| Crystal | Space group | System | measured | Functional | Remark | Result |
|---|---|---|---|---|---|---|
| double perovskite La2ZnIrO6 | - | (010) face, 11.5 Å thick | - | r²SCAN+D3(BJ) | - | highest spin magnetic moment among all atomic sites 0.508 μB |
| triclinic CaBi2B4O10 | #2 | valence-band holes | - | HSE06 with spin–orbit coupling | - | peak τ-scaled power factor σS²/τ at room temperature 10 ×10¹⁰ W/(m K² s); peak τ-scaled power factor σS²/τ at 600 K 9.8 ×10¹⁰ W/(m K² s); peak τ-scaled power factor σS²/τ at 900 K 8.9 ×10¹⁰ W/(m K² s) |
| BiAlSe2F4 | P-1 | - | - | r²SCAN+rVV10 | - | ρ 5.25 g/cc; E_compound − E_competing phases 136 meV/atom; cohesive energy 4.26 eV/atom |
| α-diarsenic triselenide | - | (010) biaxial strain, ε = +1.5% | unstrained As2Se3 (P21/c): volume = 25.62 Å³/atom (diffraction) | r²SCAN+D3(BJ) | - | average volume per atom 27 Å³/atom |
| cubic RuPt3 | #221 | - | - | rSCAN | - | calculated band gap 0.0 eV |
| fluorite-type AuIn2 | - | - | - | rVV10 | - | elastic stiffness coefficient c33 68.6 GPa; elastic stiffness coefficient c44 15.6 GPa; elastic stiffness coefficient c66 15.6 GPa |
| orthorhombic zinc titanium nitride | #33 | negative charge carriers (e⁻) | - | HSE06 with spin–orbit coupling | - | thermopower at room temperature for a doping level of 1e+18 cm⁻³ -550 μV K⁻¹; thermopower at room temperature for a doping level of 1e+19 cm⁻³ -353 μV K⁻¹; thermopower at room temperature for a doping level of 1e+20 cm⁻³ -171 μV K⁻¹; thermopower at room temperature for a doping level of 1e+21 cm⁻³ -48 μV K⁻¹ |
| W(110) (Im-3m)/GeO2(100) (P42/mnm) contact | - | - | - | r²SCAN+rVV10 with HSE06 band edges | this method failed a lab check: a barrier's change between two metals on one substrate | n-type barrier height 0.07 eV; p-type barrier height 3.68 eV |
| antiperovskite Nd3InC | - | - | - | r²SCAN with spin–orbit coupling | The undoped crystal's own electrons and holes change the coefficient by 10 μV/K or more up to 10²¹ per cm³ at 300 K, up to 10²¹ at 600 K and up to 10²¹ at 900 K, and the second set's often at heavier doping and lower temperature too. Those values hang on the overlap, and on giving electrons and holes the same relaxation time. r2SCAN can close a real gap. In the DFT code and without spin-orbit coupling, HSE06 gives these bands no gap | intrinsic Seebeck coefficient at room temperature with DOS scattering 14 μV K⁻¹; intrinsic Seebeck coefficient at 600 K with DOS scattering 13 μV K⁻¹; intrinsic Seebeck coefficient at 900 K with DOS scattering -3 μV K⁻¹ |
| NbN(100) (Fm-3m)/Ar(111) (Fm-3m) contact | - | - | - | r²SCAN+rVV10 with HSE06 band edges | this method failed a lab check: a barrier's change between two metals on one substrate | n-type barrier height 2.12 eV; p-type barrier height 8.29 eV |
| P63/mmc Hf(10-11) on F-43m AlAs(110) | - | - | - | r²SCAN+rVV10 | this method failed a lab check: work of separation | ideal work of separation (W_sep) 2.50 J/m2 |
| hexagonal V4ZnAlC2 | #187 | - | - | DFT (PBEsol) | - | resistivity ρ at 300 K 40 μΩ-cm |
| orthorhombic Ba5As2O2 | #46 | valence-band holes | - | r²SCAN with spin–orbit coupling | - | peak τ-scaled power factor σS²/τ at room temperature 11 ×10¹⁰ W/(m K² s); peak τ-scaled power factor σS²/τ at 600 K 15 ×10¹⁰ W/(m K² s); peak τ-scaled power factor σS²/τ at 900 K 17 ×10¹⁰ W/(m K² s) |
| hexagonal Cs3AgTe | #176 | [0001] axis strained uniaxially by -1.5% | - | DFT (PBEsol) | - | average volume per atom 46 Å³/atom |
| trigonal TiTa2Mo6 | #162 | - | - | PET-OMat-S (machine-learned potential) | - | average volume per atom 16 Å³/atom |
| tetragonal NiZnAl4 | #124 | - | - | DFT (r2SCAN) | - | magnetic moment per atom 0.0 μB/atom |
| PbTiO3(100) (P4mm) covered by WB(112) (I41/amd) | - | - | - | r²SCAN+rVV10 | - | minimum atom–atom distance between film and substrate 1.43 Å; interface dipole 0.98 eV |
| monoclinic Hf4Zn2Al5 | #10 | - | - | DFT (r2SCAN) | - | D(E_F) with spin-orbit interaction 0.42 per eV per atom; cohesive energy including spin-orbit coupling 4.46 eV/atom |
| triclinic TlNp2Br8 | #2 | - | - | r²SCAN+U | - | average Tl Bader charge 0.77 e; average Np Bader charge 2.12 e; average Br Bader charge -0.63 e |
| orthorhombic BIBO | #29 | V_B center, 4a (0.0, 0.82, 0.08) | - | r²SCAN with HSE06 band edges | further charges may be stable | transition level ε(3+/+) measured from the VBM 0.80 eV; transition level ε(3+/+) measured down from the CBM 4.58 eV; transition level ε(+/0) measured from the VBM 1.33 eV; transition level ε(+/0) measured down from the CBM 4.04 eV; transition level ε(0/-) measured from the VBM 1.36 eV; transition level ε(0/-) measured down from the CBM 4.01 eV |
| orthorhombic SmIrGe2 | #71 | - | - | DFT (r2SCAN) | - | CIELAB lightness L* 71; CIELAB a* 1; b* value -1; C*_ab 1 |
| tetragonal Mg14NiVO16 | #123 | - | - | r²SCAN+U | - | single-crystal elastic constant C11 325 GPa; single-crystal elastic constant C12 94.5 GPa; single-crystal elastic constant C13 93.3 GPa; single-crystal elastic constant C33 325 GPa; single-crystal elastic constant C44 144 GPa; single-crystal elastic constant C66 144 GPa |
| cubic HfMoZn4 | #216 | - | - | SevenNet-0 (machine-learned potential) | - | lowest zone-centre optic mode frequency (negative when imaginary) 58.94 cm^-1 |
| Sc2CHF | P3m1 | - | - | r²SCAN with spin–orbit coupling | - | spin splitting ΔE_VB 0.00 meV; conduction-band spin splitting Δ_c 0.00 meV |